First-principles data

* BaZrF6 (Cmme), K on Ba's site: r2SCAN with HSE06 band edges (remark: further charges may be stable) zero-phonon line (ZPL) for electron capture at q = 0 6.19 eV, relaxation energy E<sub>rel</sub> (electron capture, initial charge 0) 3.08 eV, mean energy of the phonons coupled to electron capture by a center of charge 0 50 meV, Huang–Rhys factor S (lower bound, electron capture, q = 0) 61.0, classical electron capture barrier for charge state 0 0.79 eV, PL band maximum ħω_max for radiative capture of a CBM electron in charge state 0 3.11 eV
* Cs<sub>2</sub>Sc<sub>2</sub>NpTe<sub>6</sub> (C2/m): r2SCAN+rVV10 E<sub>coh</sub> 4.11 eV per atom, ρ 5.24 g/cm3, formation energy per atom including spin-orbit coupling -1.380 eV per atom
* wurtzite BeO (P63mc): PBE V/N 7 Å3/atom; vs experimental value: volume = 6.90 Å³/atom (diffraction)
* NaBa<sub>3</sub>Os<sub>2</sub>O<sub>9</sub> (P6<sub>3</sub>/mmc): r²SCAN optical dielectric constant (real part, 633 nm) 8.2, imaginary permittivity ε″ at 633 nm 1.5
* Ba<sub>2</sub>Ir<sub>3</sub> (Cmce): r²SCAN CIELAB lightness L* 78, a* 0.00, CIE b* 0.00, chroma in the CIE L*a*b* colour space 0.00
* RhCo3Pt (R3m): r2SCAN+rVV10 (remark: doubtful: it includes the strain energy of another functional's geometry) enthalpy of formation 0.0 eV per atom
* NbTe<sub>4</sub>(100) [P4/mcc] on top of YTaO<sub>4</sub>(11-1) [P2/c]: r2SCAN+rVV10 smallest cross-interface atomic separation 3.01 Å, interface dipole potential -0.13 eV
* MnIr<sub>2</sub> (Cmmm), +3.6% uniaxial strain along [010]: PBEsol frequency of the lowest Γ-point optical mode (negative values denote imaginary frequencies) 99.01 cm^-1
* TiZn<sub>2</sub> (Fd-3m): r²SCAN bulk modulus K 119 GPa
* AuAlSe<sub>2</sub> (P4<sub>2</sub>/m), at 300 K: r2SCAN+rVV10 phonon frequency below which 50% of the heat is carried for a grain size of 100 nm 41 cm^-1, phonon frequency below which 90% of the heat is carried for a grain size of 100 nm 189 cm^-1
* SrPdGe<sub>3</sub> (I4mm), at 5 GPa: r²SCAN (remark: doubtful) average DOS within approximately ±0.2 eV of the Fermi level 0.338 states/eV per atom
* K<sub>2</sub>O(110) [Fm-3m] on top of KPrO<sub>2</sub>(10-14) [R-3m]: r2SCAN+rVV10 work of separation 0.737 J/m^2, smallest cross-interface atomic separation 2.35 Å, interface dipole potential -1.12 eV